Calculated properties

crystal, symmetry, system, functional, remark, result, experiment
GeS, R3m, "(11-20) surface, 7.5 Å film", HSE06@PBE, -, calculated smallest direct gap 1.479 eV, "bulk GeS (Pnma): smallest direct gap 1.6 eV (single crystal, room-temperature absorption)"
triclinic AlBaN7O2Si5, "P1, No. 1", -, DFT (r2SCAN), -, vibrational free energy (50 K) 103 meV/atom; vibrational free energy (100 K) 102 meV/atom; vibrational free energy (200 K) 96 meV/atom; vibrational free energy (298 K) 85 meV/atom; vibrational free energy (600 K) 23 meV/atom; vibrational free energy (1000 K) -109 meV/atom, -
trigonal CdMg4O6Zn, "P-3m1, No. 164", "under uniaxial strain of -2.4% in the [0001] direction, other dimensions fixed", M06-HF, -, calculated smallest direct gap 11.92 eV, -
monoclinic Bi2Se3O10(100)/cubic Si(100) interface, -, -, r2SCAN+rVV10, -, work of separation 2.11 J/m²; shortest distance across 1.63 Å; interface dipole 0.755 eV, -
monoclinic AlInN4Sc2, "Pm, No. 6", "(010) plane strained biaxially by +1.5%, remaining dimensions unchanged", evGW@r2SCAN, -, calculated band gap 2.97 eV, -
orthorhombic CuSi4Zr2, "Cmcm, No. 63", "(0 0 1) slab, outermost layer CuSi4Zr2, subsurface CuSi4Zr2", DFT (r2SCAN), -, surface energy 1.83 J/m², -
cubic PtSbTi6, "Pm-3, No. 200", -, DFT (r2SCAN), -, states at the Fermi level per eV per atom of its element (Ti 3d) 0.86; states at the Fermi level per eV per atom of its element (Pt 5d) 0.11; states at the Fermi level per eV per atom of its element (Sb 5s) 0.013; states at the Fermi level per eV per atom of its element (Sb 5p) 0.096, -
tetragonal Au3HfPd4, "P4/mmm, No. 123", -, DFT (r2SCAN), -, energy of formation -0.51 eV per atom, -
cubic HfOSe, "P213, No. 198", -, hybrid DFT (HSE06), -, calculated band gap 3.40 eV, -
tetragonal CuFe3Ti4, "P4/mmm, No. 123", -, DFT (r2SCAN), -, states at the Fermi level per eV per atom of its element (Ti 3d) 0.64; states at the Fermi level per eV per atom of its element (Fe 3d) 0.53; states at the Fermi level per eV per atom of its element (Cu 3d) 0.21, -
junction between K0.5Na0.5Nb0.5Sb0.5O3 and SrHfO3 (substrate: La0.5Y0.5ScO3(001)), -, -, a dielectric-dependent hybrid+SOC, -, hole barrier from the first layer into the second 0.011 eV; calculated first layer's gap 4.564 eV; calculated second layer's gap 6.319 eV, -
monoclinic EuGe2K4Se6, "C2, No. 5", -, r2SCAN+rVV10, -, distance to the next valence band of its spin 0.00 eV; distance to the valence top of the other spin 2.07 eV, -
Sr3Pt7Zn2, R-3m, -, DFT (r2SCAN), -, states at the Fermi level 0.46 per eV per atom, -
tetragonal BiCa2OSbSr2, "I4mm, No. 107", temp. 300 K, r2SCAN+rVV10, -, frequency below which heat is carried (50%) 44 cm-1; frequency below which heat is carried (90%) 186 cm-1, -
BaSrGa2Si2, P-3m1, -, DFT (r2SCAN), "metallic, and in good metals electrons carry most of the heat", electronic thermal conductivity by Wiedemann Franz at 300 K 5.8 W/(m K); bulk over shear modulus 1.23; longitudinal sound speed 5.03 km/s; transverse sound speed 3.14 km/s; mean sound speed 3.46 km/s; Debye temperature 351 K; minimum lattice thermal conductivity 0.73 W/(m K), -
monoclinic Bi2PdRhSr, "P21/m, No. 11", -, r2SCAN+rVV10, -, field gradient Vzz (Pd) -1.54 ×10²¹ V/m²; field gradient's asymmetry (Pd) 0.81; quadrupole coupling size (Pd) 24.6 MHz; highest NQR line (Pd) 6.73 MHz, -